- 211 MAX phase Cr2AlC: DFT (r2SCAN) heat capacity at constant pressure at 300 K 80.0 J/(mol K), specific heat at 300 K 0.560 J/(g K), electrons part of heat capacity 1.2 J/(mol K) [lab value: heat capacity = 84 J/(mol K) (ceramic, 298 K)]
- cubic SmAg2In (Fm-3m): DFT (r2SCAN) heat capacity at constant pressure at 300 K 102.4 J/(mol K), specific heat at 300 K 0.213 J/(g K), electrons part of heat capacity 0.8 J/(mol K)
- cubic Ti4CN3 (Pm-3m): DFT (r2SCAN) heat capacity at constant pressure at 300 K 149.6 J/(mol K), specific heat at 300 K 0.609 J/(g K), electrons part of heat capacity 2.4 J/(mol K)
- AlB2-type TaB2 (P6/mmm): DFT (r2SCAN) heat capacity at constant pressure at 300 K 51.3 J/(mol K), specific heat at 300 K 0.253 J/(g K), electrons part of heat capacity 0.6 J/(mol K) [lab value: heat capacity = 48.1 J/(mol K) (hexagonal, 298 K)]
- C49 TiSi2 (Cmcm): DFT (r2SCAN) heat capacity at constant pressure at 300 K 64.5 J/(mol K), specific heat at 300 K 0.621 J/(g K), electrons part of heat capacity 0.6 J/(mol K) [lab value: TiSi2 (Fddd): heat capacity = 65.49 J/(mol K) (298 K)]
- hexagonal YPtAs (P6_3/mmc): DFT (r2SCAN) heat capacity at constant pressure at 300 K 73.8 J/(mol K), specific heat at 300 K 0.205 J/(g K), electrons part of heat capacity 0.6 J/(mol K)
- TiGeSi (C2/c): DFT (r2SCAN) heat capacity at constant pressure at 300 K 69.3 J/(mol K), specific heat at 300 K 0.466 J/(g K), electrons part of heat capacity 0.6 J/(mol K)
- D022 TiAl3 (I4/mmm): DFT (r2SCAN) heat capacity at constant pressure at 300 K 89.6 J/(mol K), specific heat at 300 K 0.694 J/(g K), electrons part of heat capacity 1.2 J/(mol K) [lab value: heat capacity = 90.48 J/(mol K) (powder, 298.15 K, adiabatic calorimetry)]
- WCoP2 (P63/mmc): DFT (r2SCAN) heat capacity at constant pressure at 300 K 88.0 J/(mol K), specific heat at 300 K 0.289 J/(g K), electrons part of heat capacity 1.2 J/(mol K)
- hexagonal Ti3AlC2 (P6_3/mmc): DFT (r2SCAN) heat capacity at constant pressure at 300 K 114.0 J/(mol K), specific heat at 300 K 0.585 J/(g K), electrons part of heat capacity 1.2 J/(mol K)
- tetragonal Pd4Se (P-42_1c): DFT (r2SCAN) heat capacity at constant pressure at 300 K 126.0 J/(mol K), specific heat at 300 K 0.250 J/(g K), electrons part of heat capacity 1.5 J/(mol K) [lab value: heat capacity = 32.75 cal/(mol K) (298.15 K, adiabatic calorimetry)]
- D022 VAl3: DFT (r2SCAN) heat capacity at constant pressure at 300 K 86.8 J/(mol K), specific heat at 300 K 0.657 J/(g K), electrons part of heat capacity 0.4 J/(mol K)
- cubic Sc6Pd7Al16 (Fm-3m): DFT (r2SCAN) heat capacity at constant pressure at 300 K 679 J/(mol K), specific heat at 300 K 0.470 J/(g K), electrons part of heat capacity 12 J/(mol K)
- Ba3Nb2O7 (I4/mmm): DFT (r2SCAN) heat capacity at constant pressure at 300 K 256 J/(mol K), specific heat at 300 K 0.361 J/(g K), electrons part of heat capacity 2 J/(mol K)
- tetragonal Ti6C2N (P4_2/mnm): DFT (r2SCAN) heat capacity at constant pressure at 300 K 178.2 J/(mol K), specific heat at 300 K 0.548 J/(g K), electrons part of heat capacity 3.6 J/(mol K)
- Nb5Si3 (I4/mcm): DFT (r2SCAN) heat capacity at constant pressure at 300 K 178.4 J/(mol K), specific heat at 300 K 0.325 J/(g K), electrons part of heat capacity 2.4 J/(mol K) [lab value: heat capacity = 43.349 cal/(mol K) (298 K)]
- Sc4Co7Ge6 (Im-3m): DFT (r2SCAN) heat capacity at constant pressure at 300 K 401 J/(mol K), specific heat at 300 K 0.390 J/(g K), electrons part of heat capacity 3 J/(mol K)
- A15 Zr3Au: DFT (r2SCAN) heat capacity at constant pressure at 300 K 100.0 J/(mol K), specific heat at 300 K 0.213 J/(g K), electrons part of heat capacity 2.4 J/(mol K)
- YCoGe2 (Cmcm): DFT (r2SCAN) heat capacity at constant pressure at 300 K 96.4 J/(mol K), specific heat at 300 K 0.329 J/(g K), electrons part of heat capacity 1.2 J/(mol K)
- MnP-type ZrTe: DFT (r2SCAN) heat capacity at constant pressure at 300 K 49.2 J/(mol K), specific heat at 300 K 0.225 J/(g K), electrons part of heat capacity 0.6 J/(mol K)
- hexagonal CoRu3 (P-6m2): DFT (r2SCAN) heat capacity at constant pressure at 300 K 96.8 J/(mol K), specific heat at 300 K 0.267 J/(g K), electrons part of heat capacity 2.4 J/(mol K)
- tetragonal Nb3B2 (P4/mbm): DFT (r2SCAN) heat capacity at constant pressure at 300 K 100.0 J/(mol K), specific heat at 300 K 0.333 J/(g K), electrons part of heat capacity 1.0 J/(mol K)
- MAX-phase V2GaC: DFT (r2SCAN) heat capacity at constant pressure at 300 K 80.8 J/(mol K), specific heat at 300 K 0.439 J/(g K), electrons part of heat capacity 1.6 J/(mol K)
- rhombohedral Sc5Ti3N8 (R-3m): DFT (r2SCAN) heat capacity at constant pressure at 300 K 306 J/(mol K), specific heat at 300 K 0.635 J/(g K), electrons part of heat capacity 3 J/(mol K)
- Sr4IrO6 (R-3c): DFT (r2SCAN) heat capacity at constant pressure at 300 K 242 J/(mol K), specific heat at 300 K 0.379 J/(g K), electrons part of heat capacity 2 J/(mol K)
- LaIr2 (Fd-3m): DFT (r2SCAN) heat capacity at constant pressure at 300 K 75.6 J/(mol K), specific heat at 300 K 0.144 J/(g K), electrons part of heat capacity 1.2 J/(mol K)
- SnGe3 (P-4m2): DFT (r2SCAN) heat capacity at constant pressure at 300 K 94.4 J/(mol K), specific heat at 300 K 0.280 J/(g K)
- L10 MnPd: DFT (r2SCAN) heat capacity at constant pressure at 300 K 48.6 J/(mol K), specific heat at 300 K 0.301 J/(g K), electrons part of heat capacity 0.2 J/(mol K)
- hexagonal Ti5Ge3O (P6_3/mcm): DFT (r2SCAN) heat capacity at constant pressure at 300 K 207.0 J/(mol K), specific heat at 300 K 0.437 J/(g K), electrons part of heat capacity 3.6 J/(mol K)
- ε-Co3N: DFT (r2SCAN) heat capacity at constant pressure at 300 K 86.8 J/(mol K), specific heat at 300 K 0.455 J/(g K), electrons part of heat capacity 2.0 J/(mol K)
- hexagonal Ti3GaC2 (P6_3/mmc): DFT (r2SCAN) heat capacity at constant pressure at 300 K 115.2 J/(mol K), specific heat at 300 K 0.486 J/(g K), electrons part of heat capacity 1.2 J/(mol K)
- 3R-NbS2: r2SCAN+rVV10 heat capacity at constant pressure at 300 K 66.9 J/(mol K), specific heat at 300 K 0.426 J/(g K), electrons part of heat capacity 0.9 J/(mol K)